Computed values

Measurements on KOs2O6 (Fd-3m) find a = 10.086 Å (diffraction). We ran RPBE on pyrochlore KOs₂O₆ and found that its lattice parameter a is 10.254 angstrom. We ran r²SCAN+rVV10 on PtSn (101̄1) on TaNi₂ (112) and found that its W_sep is 3.81 J/m^2, its shortest interatomic distance across the interface is 2.55 angstrom and its contact potential difference Φ(PtSn) − Φ(TaNi₂) is 0.95 eV. We ran optB88-vdW on a freestanding sheet of ZrSnSe₄ in Pmn2₁ (3 monolayers) and found that its cleavage energy is 0.38 J/m^2. We ran DFT-r2SCAN on Ti₅Sn₃As in P6₃/mcm and found that its Fermi-level DOS projected onto Ti 3d orbitals (per eV per Ti atom) is 0.81, its Fermi-level DOS projected onto Sn 5s orbitals (per eV per Sn atom) is 0.004, its Fermi-level DOS projected onto Sn 5p orbitals (per eV per Sn atom) is 0.064, its Fermi-level DOS projected onto As 4s orbitals (per eV per As atom) is 0.005 and its Fermi-level DOS projected onto As 4p orbitals (per eV per As atom) is 0.11. We ran DFT-r2SCAN on Mg₂ZnSb₂ in P3m1 (temperature: 300 K) and found that its third-order anharmonic force in classically sampled thermal configurations as a percent of the harmonic force is 26, its percent of heat-carrying phonon scattering due to four-phonon processes is 17 and its percentage of lattice thermal conductivity from wave-like tunnelling is 14. We ran r²SCAN+rVV10 on glassy (Ta₂O₅)₀.₆₇(La₂O₃)₀.₃₃ (remark: a learned potential made the glass; this method failed its lab check; its conductivities tend to be low) and found that its κAF(600 K) is 0.747 W m-1 K-1. When FrLuO₂ in P6₃/mmc is calculated with TASK, the CBM effective mass is 0.39 m_e. We ran PET-OMat-S (machine-learned potential) on EuPt in Cmcm and found that its B0 is 66 GPa. We ran r²SCAN+rVV10 on Y₂SnSe in I4₁/amd (remark: metallic, and in good metals electrons carry most of the heat) and found that its B/G is 1.61, its speed of sound (longitudinal) is 4.62 km/s, its transverse sound velocity is 2.69 km/s, its Debye sound velocity vD is 2.99 km/s, its θD is 297 K and its minimum phonon thermal conductivity is 0.62 W m-1 K-1. When C₂₁H₃₄O₄SSi in P1 is calculated with DFT-HSE06, the calculated minimum direct energy gap is 4.95 eV and the calculated Eg^SOC is 4.94 eV. We ran HSE03 on ScAg₃Zn₈ in P3m1 and found that its calculated energy gap is 0.00 eV. We ran DFT-r2SCAN on Sc₄In₂AlN₇ in R3m and found that its directionally averaged hole effective mass (harmonic mean) is 0.543 m_e. We ran DFT-r2SCAN on Ca₃Sn in P6₃/mmc and found that its modulus of rigidity is 22.8 GPa, its Young's modulus is 55.4 GPa, its Poisson's ratio ν is 0.21, its ρ_calc is 3.18 g cm⁻³, its hydrostatic bulk modulus is 32.2 GPa and its AU is 0.08. When the (0 1 0) facet of K₃TiMn₂As₃S in Cm is calculated with r²SCAN+rVV10, the surface formation energy is 0.49 J/m^2. When CoIr₃Sb₄Se₄ in R3 is calculated with DFT-r2SCAN, the wavenumber of the lowest-lying optical phonon at the Brillouin zone centre (negative if imaginary) is 101.0 cm^-1. We ran DFT-r2SCAN on Ru₂ZnSb in Fm3̄m and found that its Bader volume averaged over Ru sites is 16.4 Å3, its Bader volume averaged over Zn sites is 10.6 Å3 and its Bader volume averaged over Sb sites is 15.8 Å3. When TiP₂Se₆ in Fdd2 is calculated with r²SCANh, the calculated energy gap is 1.95 eV. We ran DFT-r2SCAN on Fe₄Ni₇Cu in P1̄ and found that its product of resistivity and electron mean free path along the least favourable axis is 11.3 ×10⁻¹⁶ Ω m² and its current spin polarization is 85 %. Experimentally, Eu2(SO4)3 (phase not stated) has a density of 3.997 g/cm³ (296 K, sample not very pure, pycnometry). When Eu2(SO4)3 in R-3c is calculated with DFT-r2SCAN, the distance to the convex hull is 24 meV atom⁻¹, the cohesive energy Ec is 4.87 eV atom⁻¹ and the ρ_calc is 3.20 g cm⁻³. When a disordered solid solution of Mn₃Ni₀.₇₅Cu₀.₂₅N in Pm3̄m is calculated with DFT-r2SCAN, the mixing enthalpy is -6.1 meV atom⁻¹, the ΔH_mix/[x(1 − x)] is -0.164 eV per shared site, the spin magnetisation per atom is 0.00 μB/atom, the ρ_calc is 6.73 g cm⁻³ and the V/V_Vegard − 1 is -0.2 %. We ran PET-MAD-S 1.6 (machine-learned potential) on CsIF in I4/mmm and found that its wavenumber of the lowest-lying optical phonon at the Brillouin zone centre (negative if imaginary) is 24.74 cm^-1. When La3Mg2Pt3In in Amm2 is calculated with DFT-r2SCAN, the bare Drude plasma energy is 3.24 eV, the smallest principal value of unscreened ħω_p is 2.41 eV, the lowest plasmon energy is 11.96 eV, the LSPR quality factor −ε′/ε″ (λ = 633 nm) is 0.25, the total solar absorptance of an opaque surface is 42 % and the visible transmittance T_vis at a film thickness of 10 nm is 31 %. We ran DFT-r2SCAN on the (1 0 0) facet of elpasolite-type (NH₄)₂NaAlF₆ (remark: perhaps lowered by a distortion) and found that its surface formation energy is 0.49 J/m^2. We ran DFT-r2SCAN on Sc3Hf2TaN6 in C2/m and found that its L* value is 90, its CIELAB a* is -12, its b* is 56 and its colour coordinate C* (CIELAB) is 57.